DFT results

[r2SCAN+rVV10] Sc2(CN2)3 (No. 167): volume per atom = 13.3 Å³/atom
[DFT-r2SCAN] InMo3N5 (No. 189): volume per atom = 11.8 Å³/atom
[DFT-r2SCAN] GaPOS3 (No. 1), uniaxial [001] strain of +2.4%: volume per atom = 21.4 Å³/atom
[DFT-PBEsol] NaTbO2 (No. 141), +1% isotropic strain within the (001) plane: volume per atom = 13.7 Å³/atom
[mBEEF] CuAl2-type Ta2Ni (No. 140), +2% isotropic strain within the (100) plane: volume per atom = 15.3 Å³/atom; vs experiment: unstrained Ta2Ni (I4/mcm): volume = 15.69 Å³/atom (diffraction)
[DFT-r2SCAN] ThIr3B2 (P6/mmm): volume per atom = 13.9 Å³/atom; vs experiment: volume = 13.84 Å³/atom (diffraction)
[PET-MAD-S 1.6+D3(BJ) (machine-learned potential)] Bi2Sb2SeTe5 (No. 8): volume per atom = 32.8 Å³/atom
[SevenNet-l3i5 (machine-learned potential)] TiCoCu (I4mm), at 7.5 GPa: volume per atom = 12.1 Å³/atom